compound, symmetry, system, theory, remark, result, expt.
T2-MgAl2C2, P-3m1, "Li on Mg's site, in the growth that favours it most", r2SCAN with HSE06 band edges, -, formation energy for EF in the middle of the band gap 0.29 eV, -
AuGe2S2, C2/m, -, HSE06 with spin–orbit coupling, -, thermoelectric power of the undoped crystal along its least conducting principal axis at 300 K 34 μV K⁻¹; thermoelectric power of the undoped crystal along its least conducting principal axis at 600 K 58 μV K⁻¹; thermoelectric power of the undoped crystal along its least conducting principal axis at 900 K 65 μV K⁻¹, -
Pd4Ca2GeSi, "P-3m1, trigonal", -, DFT-r2SCAN, -, Pd–Si nearest-neighbor distance 2.53 Å; Pd–Ge nearest-neighbor distance 2.54 Å; Ca–Pd nearest-neighbor distance 2.98 Å, -
GaZnAgSr, "R3m, rhombohedral", -, BEEF-vdW, -, lowest zone-center optical phonon frequency (negative if imaginary) 54.18 cm⁻¹, -
Bi6GeTe10, "R-3m, rhombohedral", conduction electrons, HSE06 with spin–orbit coupling, -, "Seebeck coefficient (1e+18 cm⁻³ doping, 600 K) -9 μV K⁻¹; Seebeck coefficient (1e+19 cm⁻³ doping, 600 K) -86 μV K⁻¹; Seebeck coefficient (1e+20 cm⁻³ doping, 600 K) -96 μV K⁻¹", -
Al4PtCaGe2, "R-3m, rhombohedral", -, DFT-r2SCAN, -, Ca 3d contribution to N(EF) in states per eV per Ca atom 0.19; Pt 5d contribution to N(EF) in states per eV per Pt atom 0.089; Al 3p contribution to N(EF) in states per eV per Al atom 0.24; Ge 4s contribution to N(EF) in states per eV per Ge atom 0.007; Ge 4p contribution to N(EF) in states per eV per Ge atom 0.40, -
ScTe2, "C2/m, monoclinic", -, DFT-r2SCAN, -, a 7.165 Å; b-axis lattice constant 13.85 Å; c 4.013 Å; density 6.026 g/cm^3; nearest-neighbor distance averaged over all atoms 2.910 Å; mean nearest-neighbour (NN) distance of scandium for a coordination number of 8 3.074 Å, -
GdBN2, "R-3c, rhombohedral", -, DFT-r2SCAN, without scattering by spins, "lattice thermal conductivity along the a axis at 300 K from the Boltzmann transport equation with r2SCAN 3.91 W/(m K); BTE-calculated b-direction phonon thermal conductivity κph at 300 K in r2SCAN 3.91 W/(m K); c-axis phonon thermal conductivity κph at T = 300 K (Boltzmann transport equation, r²SCAN meta-GGA) 6.04 W/(m K); Tr(κL)/3 of the isotopically pure material at 300 K (BTE, r2SCAN functional) 4.69 W/(m K); κL along the highest-κ direction at 300 K (r2SCAN, BTE) 6.04 W/(m K)", -
Bi2GeTe4, "C2/m, monoclinic", -, MACE-MPA-0 (machine-learned potential), -, mean atomic volume 33.8 Å³ per atom, Bi2GeTe4 (R-3m): volume = 29.61 Å³/atom (diffraction)
CuAuAl2Te4, I-4, at 300 K, r2SCAN+rVV10, -, median mean free path of heat carriers 31 nm; median group velocity of heat-carrying phonons 1.5 km s⁻¹; median relaxation time of heat-carrying phonons 22 ps, -
CuPSe, "Pnma, orthorhombic", -, PET-OMAD-S (machine-learned potential), -, mean atomic volume 18.9 Å³ per atom, -
Ga3LaSr, "Cmcm, orthorhombic", spin-orbit: if heavy, linear response in r2SCAN, -, dimensionless e-ph coupling constant 0.61, -
lautite (CuAsS), -, -, HSE06 with spin–orbit coupling, -, "undoped thermopower at 300 K with ∇T along a -295 μV K⁻¹; undoped thermopower at 600 K with ∇T along a 104 μV K⁻¹; undoped thermopower at 900 K with ∇T along a 239 μV K⁻¹; Sb (undoped, 300 K) -274 μV K⁻¹; Sb (undoped, 600 K) -272 μV K⁻¹; Sb (undoped, 900 K) -264 μV K⁻¹", -
ZnIrRuY2, "Imm2, orthorhombic", 99Ru Mössbauer effect, DFT-r2SCAN, -, Ru isomer shift δ (vs. Ru metal) 0.04 mm/s; signed quadrupole coupling constant (QCC) of Ru -0.76 mm/s; Vzz(Ru) -9.80 ×10²¹ V/m²; electric field gradient asymmetry η at the ruthenium nucleus 0.32, -
trigonal NiTe2(0001) on trigonal SnS2(0001), -, -, r2SCAN+rVV10, this method failed a lab check: work of separation, ideal work of separation 0.308 J/m², -
YAgS2, C2/m, "(110) surface, 11.5 Å film", DFT-HSE06, -, "theoretical direct gap Eg,dir 3.269 eV", -
(11-20) CaSrNF surface, "R3m, rhombohedral", 5.4 Å film, DFT-r2SCAN, -, valence band maximum below the vacuum level 2.60 eV, -
(001) Ir4Si5 surface, "P21/m, monoclinic", "outermost layer Si, subsurface Si and 2 Ir and, on the other side, outermost layer Si, subsurface Ir", DFT-r2SCAN, -, surface energy γ̄ (mean of top and bottom surfaces) 1.98 J/m²; isotropic part of the mean tensile surface stress -0.3 N/m, -
SrZn2, Imma, -, DFT-r2SCAN, -, "root-mean-square displacement of strontium atoms along a at 298 K 0.119 Å; RMS atomic displacement (Sr, b axis, 298 K) 0.118 Å; Sr c-axis RMS displacement at 298 K 0.122 Å; root-mean-square displacement of zinc atoms along a at 298 K 0.120 Å; RMS atomic displacement (Zn, b axis, 298 K) 0.133 Å; Zn c-axis RMS displacement at 298 K 0.125 Å", -
Sc3GeN2, "P-3m1, trigonal", temperature: 300, Boltzmann equation in r2SCAN, "without scattering by electrons; metallic, and in good metals electrons carry most of the heat; the lattice part leaves out scattering by electrons, so may be too high", "directionally averaged lattice thermal conductivity κL at 300 K from the r2SCAN phonon BTE 5.39 W/(m K); minimum over directions of the r2SCAN lattice thermal conductivity (LTC) at 300 K 4.44 W/(m K); κL,max/κL,min (r2SCAN, 300 K) 1.32", -
ZnTe (zinc telluride), "P63mc, hexagonal", "point defect V_Te, site 2b at 1/3 2/3 0.84", r2SCAN+rVV10 with HSE06 band edges, further charges may be stable, zero-phonon energy for hole capture at a centre of charge +1 1.27 eV; structural relaxation energy after a defect of charge +1 captures a hole 0.85 eV; average phonon energy ⟨ħω⟩ for hole trapping at a defect of charge +1 12 meV; lower limit on the Huang–Rhys factor for hole capture by a center of charge +1 74.1; classical barrier height Eb for nonradiative h⁺ capture at q = +1 0.05 eV, -
EuSrCl2F2, "P4mm, tetragonal", -, DFT-r2SCAN, -, mean atomic volume 19.6 Å³ per atom, -
Ag2GeO3 (silver metagermanate), "Cmc21, orthorhombic", "(100) facet, outermost layer AgO, subsurface GeO", DFT-r2SCAN, -, "surface relaxation Δz of the outer O atoms (relative to the slab center, outward positive) 0.03 Å; surface relaxation Δz of the outer Ag atoms (relative to the slab center, outward positive) -0.10 Å", -
Pt6ScY, "P4/mmm, tetragonal", -, DFT-r2SCAN, -, enthalpy of formation -1.08 eV atom⁻¹, -
Pd4La3, "R-3, rhombohedral", -, DFT-r2SCAN, -, bulk modulus K 77 GPa, -
NaSbO3 (sodium antimonate), "Cmcm, orthorhombic", (010) facet, DFT-r2SCAN, -, surface energy γ 0.70 J/m², -
SrB12H12 (strontium dodecahydro-closo-dodecaborate), "P31c, trigonal", -, DFT-r2SCAN, -, mean on-site force constant Φii of Sr 62 N/m; mean on-site force constant Φii of B 447 N/m; mean on-site force constant Φii of H 152 N/m, -
VMgO3, "Cmcm, orthorhombic", -, PBE0-1/3, doubtful, theoretical largest spacing between adjacent energy levels near the Fermi level 6.073 eV, -
Rb3KS2, P-4m2, -, PET-OMat-S (machine-learned potential), -, lowest zone-center optical phonon frequency (negative if imaginary) 41.01 cm⁻¹; Tr(κL)/3 at 300 K 1.292 W/(m K); lattice thermal conductivity perpendicular to the c axis at 300 K 1.326 W/(m K); lattice thermal conductivity parallel to c (300 K) 1.223 W/(m K); average lattice thermal conductivity of the isotopically pure crystal at 300 K 1.294 W/(m K), -
AgCrP2Se6, C2, -, r2SCAN+rVV10, -, in-plane electron mass 2.4 m_e; DOS effective mass md* of the conduction band 2.6 m_e; conduction-band effective DOS at 300 K 1e+20 cm^-3; energy separation to the next conduction band of the same spin 0.29 eV; ΔE from CBM to opposite-spin CBM 0.69 eV; hole eff. mass 0.87 m_e, -
Al2MgTeS6, "C2/c, monoclinic", -, DFT-r2SCAN, -, C46 4.8 GPa, -
PbBr4 (lead tetrabromide), "C2/c, monoclinic", at 8 GPa, HSE06+D3, -, theoretical band gap Eg 1.78 eV, -